Calculations on TlZnSbF6 [P3] with DFT (r2SCAN) yield an energy above hull of 81 meV/atom, a cohesive energy of 3.61 eV/atom, a density of 5.41 g/cm³ and a formation energy with spin-orbit coupling of -2.313 eV/atom. With MACE-MPA-0 (machine-learned potential), we obtain for ScPdSn [F-43m] a bulk modulus of 77 GPa. Calculations on Cs3WF6 [P4/mnc] with hybrid DFT (HSE06) yield a sizes of the largest moments within atomic spheres (W) of 1.51 μB. Calculations on fluorite-type radium fluoride with r2SCAN+rVV10 yield a density of 6.83 g/cm³, an energy above competing phases of -811 meV/atom and a cohesive energy of 5.26 eV/atom. When it is measured, the density is 6.74 g/cm³ (CaF2 type, X-ray diffraction). With hybrid DFT (HSE06), we obtain for BaSr<sub>3</sub>Bi<sub>2</sub>O [I4mm] an electronic permittivity of 8.09, a refractive index of 2.84, a birefringence of 0.113, a reflectance below the gap of 0.230 and an electronic polarisability of 38.3 Å³ per formula unit. Calculations on Cd2SeS [P3m1] with phonons at Γ and the response to a field (r2SCAN+rVV10) yield a static permittivity, as AMSET was given it of 9.2 and a polar phonon's effective energy of 31 meV. Calculations on Ta<sub>4</sub>CoIr<sub>3</sub>Ge<sub>4</sub> [Pm] with DFT (r2SCAN) yield a volume of 15.1 Å³ per atom. With DFT (PBEsol), we obtain for yttrium(III) selenide [Fddd] an energy of formation of -1.91 eV per atom. With BLYP, we obtain for Ag<sub>2</sub>GeS<sub>3</sub> [Cmc2<sub>1</sub>] a volume of 24.8 Å³ per atom. When it is measured, the volume is 22.06 Å³/atom (diffraction). With r2SCAN+U, we obtain for SnWF<sub>6</sub> [C2/c] an effective density of valence states at 300 K of 3e+20 per cm³, a distance to the next valence band of its spin of 0.09 eV and a distance to the valence top of the other spin of 1.56 eV. With hybrid DFT (HSE06), we obtain for ordered Ga<sub>0.125</sub>Al<sub>0.875</sub>N [Cmmm] (+1% biaxial strain parallel to (001)) a calculated band gap of 4.64 eV. With r2SCAN+rVV10, we obtain for a (100)-oriented C<sub>9</sub>H<sub>11</sub>ClCuN<sub>6</sub> surface [Pmn2<sub>1</sub>] (top layer H, then H, CN, 2 C, 2 H, N and CuC<sub>3</sub>N<sub>2</sub>H<sub>3</sub>Cl) a surface energy of 0.36 J/m². With DFT (r2SCAN), we obtain for BaCaPdO3 [C2/m] a highest polar longitudinal frequency of 710 cm-1. Calculations on CaMg<sub>2</sub>Br<sub>6</sub> [C2/m] with r2SCAN with spin–orbit coupling yield a valence spin splitting of 0.00 meV, a valence spin splitting coefficient α of 0.00 eV Å, a conduction spin splitting of 0.00 meV and a conduction spin splitting coefficient α of 0.00 eV Å. With DFT (r2SCAN), we obtain for V<sub>5</sub>W<sub>2</sub>Mo [I4/mmm] a nearest neighbours (V–Mo) of 2.63 Å, a nearest neighbours (V–V) of 2.63 Å and a nearest neighbours (V–W) of 2.63 Å. With r2SCAN+rVV10, we obtain for amorphous As21Ge5Te74 (remark: a learned potential made the glass; this method failed its lab check; its conductivities tend to be low) a Allen-Feldman thermal conductivity (100 K) of 0.122 W/(m K), a Allen-Feldman thermal conductivity (150 K) of 0.126 W/(m K), a Allen-Feldman thermal conductivity (200 K) of 0.127 W/(m K), a Allen-Feldman thermal conductivity (250 K) of 0.128 W/(m K), a Allen-Feldman thermal conductivity (400 K) of 0.129 W/(m K) and a Allen-Feldman thermal conductivity (500 K) of 0.129 W/(m K). With r2SCAN with spin–orbit coupling, we obtain for TiCoRuAl [F-43m] (remark: The undoped crystal's own electrons and holes change the coefficient by 10 μV/K or more up to 10¹⁹ per cm³ at 300 K, up to 10²⁰ at 600 K and up to 10²⁰ at 900 K, and the second set's often at heavier doping and lower temperature too. Those values hang on the gap, and on giving electrons and holes the same relaxation time. HSE06 gives these bands a gap of 0.80 eV) a undoped carriers of each sign (300 K) of 3.3e+18 per cm³, a undoped carriers of each sign (600 K) of 3.6e+19 per cm³ and a undoped carriers of each sign (900 K) of 1.1e+20 per cm³. With r2SCAN+rVV10, we obtain for LiSnF<sub>3</sub> [R3m] a shear modulus of 16 GPa and a Young's modulus of 41 GPa. With r2SCAN shifted to the HSE06 gap, we obtain for AuGaS<sub>2</sub> [I-42d] a refractive index at long wavelengths of 2.82, an electronic permittivity of 7.94, a refractive index at 589 nm of 2.97, a birefringence at long wavelengths of 0.051, a birefringence at 589 nm of 0.201 and an onset of direct absorption at 1 per μm of 1.08 eV. Calculations on Y4NiMn3O12 [P-1] with hybrid DFT (HSE06) yield a calculated least direct gap of 1.83 eV. With DFT (r2SCAN), we obtain for ScIn<sub>3</sub>O<sub>3</sub> [P-3] an energy of formation of -1.98 eV per atom. Calculations on CrPd<sub>9</sub>Zn<sub>2</sub> [P4/mmm] with r2SCAN with spin–orbit coupling yield a magnetic anisotropy constant of -0.20 MJ/m³ and a magnetic anisotropy energy of -0.22 meV per magnetic atom. With hybrid DFT (HSE06), we obtain for Rb<sub>6</sub>MoP<sub>4</sub> [P6<sub>3</sub>mc] a calculated band gap of 1.13 eV. With DFT (r2SCAN), we obtain for Ca<sub>4</sub>HgSn<sub>2</sub> [R-3m] a reflectance (450 nm) of 58 %, a reflectance (550 nm) of 56 %, a reflectance (633 nm) of 58 % and a reflectance (650 nm) of 58 %. With DFT (PBEsol), we obtain for MgInAlTe<sub>4</sub> [I-4] an elastic constant C13 of 21.33 GPa, an elastic constant C33 of 41.10 GPa, an elastic constant C44 of 20.63 GPa, a Poisson's ratio (Hill average) of 0.268, a longitudinal speed of sound in a polycrystal of 3.103 km/s and a transverse speed of sound in a polycrystal of 1.746 km/s. With DFT (r2SCAN), we obtain for Ba<sub>2</sub>Mg<sub>12</sub>Al<sub>7</sub> [P-3] a resistivity times mean free path along worst axis of 29.5 ×10⁻¹⁶ Ω m². Calculations on AgCd<sub>2</sub>GaS<sub>4</sub> [I-42m] with DFT (r2SCAN) yield a distance to the next valence band of 0.15 eV. Calculations on the Cr 2p core level of CrF3 [R-3c] (reference: chromium, in space group 229) with DFT (r2SCAN) yield an initial state part of the shift of -1.37 eV. With DFT (r2SCAN), we obtain for NiAgAs2 [P-3m1] a permittivity at 633 nm (ε1) of -6.2 and a permittivity at 633 nm (ε2) of 27. With r2SCAN+U and HSE06, we obtain for BiNi2FeO6 [R3] (remark: signs depend on the cell's orientation) a piezoelectric strain coefficient (d11) of 0.5 pC/N, a piezoelectric strain coefficient (d14) of -0.2 pC/N, a piezoelectric strain coefficient (d15) of -5.9 pC/N, a piezoelectric strain coefficient (d22) of -1.6 pC/N, a piezoelectric strain coefficient (d31) of -0.2 pC/N and a piezoelectric strain coefficient (d33) of 1.6 pC/N. Calculations on Co<sub>2</sub>PtNi [I4/mmm] (-3% biaxial strain parallel to (100)) with DFT (r2SCAN) yield a lattice constant c of 7.239 Å, a density of 12.98 g/cm³, a mean distance to the nearest neighbour of 2.504 Å, a shortest distance from Ni to its first shell of neighbours of 2.496 Å, a longest distance from Ni to its first shell of neighbours of 2.628 Å and a strain normal to the (100) plane of 4.934 %. Calculations on ThNi2Ir3 [P6/mmm] with DFT (r2SCAN) yield an energy of formation of -0.57 eV per atom.